Computed values

## GeNi2Si in P2_1/m
r²SCAN results
distance to the convex hull: 33 meV atom⁻¹
atomization energy per atom: 4.83 eV per atom
density of states at the Fermi level: 0.27 per eV per atom
γ_bare: 2.60 mJ/(mol K²)
calculated density: 7.18 g cm⁻³

## lanthanum diarsenide (LaAs2) in I4_1/amd
r²SCAN results
distance to the convex hull: 87 meV atom⁻¹
atomization energy per atom: 4.37 eV per atom
density of states at the Fermi level: 0.29 per eV per atom
γ_bare: 2.07 mJ/(mol K²)
calculated density: 6.44 g cm⁻³
experiment: LaAs2 (high-temperature LaAs2 type (above 750 C), C2/c): density = 6.389 g/cm³ (B2/b setting, gamma = 135.16 deg, X-ray diffraction)

## Ca11O24Re4 in I4_1
r²SCAN results
distance to the convex hull: 1 meV atom⁻¹
atomization energy per atom: 5.83 eV per atom
density of states at the Fermi level: 0.12 per eV per atom
γ_bare: 11.3 mJ/(mol K²)
calculated density: 5.27 g cm⁻³
formation energy with SOC: -2.720 eV per atom

## RuSiSnY2 in C2/m
r²SCAN results
distance to the convex hull: 54 meV atom⁻¹
atomization energy per atom: 5.36 eV per atom
density of states at the Fermi level: 0.51 per eV per atom
γ_bare: 6.05 mJ/(mol K²)
calculated density: 6.46 g cm⁻³
formation energy with SOC: -0.870 eV per atom

## Pd2SiY2 in C2/c
r²SCAN results
distance to the convex hull: 74 meV atom⁻¹
atomization energy per atom: 5.15 eV per atom
density of states at the Fermi level: 0.39 per eV per atom
γ_bare: 4.60 mJ/(mol K²)
calculated density: 6.99 g cm⁻³

## iron tetraboride (FeB4) in P6_3/mmc
r²SCAN results
distance to the convex hull: 52 meV atom⁻¹
atomization energy per atom: 5.94 eV per atom
density of states at the Fermi level: 0.27 per eV per atom
γ_bare: 3.20 mJ/(mol K²)
calculated density: 4.60 g cm⁻³
experiment: FeB4 (Pnnm): Sommerfeld coefficient = 10.2 mJ/(mol K²) (from the specific heat)

## Ca2Ga3InPt2 in Cm
r²SCAN results
distance to the convex hull: 11 meV atom⁻¹
atomization energy per atom: 4.14 eV per atom
density of states at the Fermi level: 0.40 per eV per atom
γ_bare: 7.44 mJ/(mol K²)
calculated density: 8.26 g cm⁻³
formation energy with SOC: -0.824 eV per atom

## Bi2Sn in C2/m
r2SCAN+rVV10 results
distance to the convex hull: 74 meV atom⁻¹
atomization energy per atom: 2.78 eV per atom
density of states at the Fermi level: 0.50 per eV per atom
γ_bare: 3.54 mJ/(mol K²)
calculated density: 9.33 g cm⁻³
formation energy with SOC: 0.068 eV per atom

## SmNi2Sb2 in P4/nmm
r²SCAN results
remark: 4f levels left out
distance to the convex hull: 26 meV atom⁻¹
density of states at the Fermi level: 0.39 per eV per atom
γ_bare: 4.65 mJ/(mol K²)
calculated density: 8.72 g cm⁻³
formation energy with SOC: -0.657 eV per atom

## Mn2Pt4Rh3 in C2/m
r²SCAN results
distance to the convex hull: 54 meV atom⁻¹
atomization energy per atom: 5.40 eV per atom
density of states at the Fermi level: 0.97 per eV per atom
γ_bare: 20.61 mJ/(mol K²)
calculated density: 15.26 g cm⁻³
formation energy with SOC: -0.338 eV per atom

## IrPd5Zn6 in Cmmm
r²SCAN results
distance to the convex hull: 1 meV atom⁻¹
atomization energy per atom: 3.58 eV per atom
density of states at the Fermi level: 0.28 per eV per atom
γ_bare: 7.8 mJ/(mol K²)
calculated density: 11.18 g cm⁻³
formation energy with SOC: -0.539 eV per atom

## PdAg2Au3 in P21/m
r²SCAN results
distance to the convex hull: 1 meV atom⁻¹
atomization energy per atom: 3.46 eV per atom
density of states at the Fermi level: 0.28 per eV per atom
γ_bare: 4.02 mJ/(mol K²)
calculated density: 14.92 g cm⁻³
formation energy with SOC: -0.107 eV per atom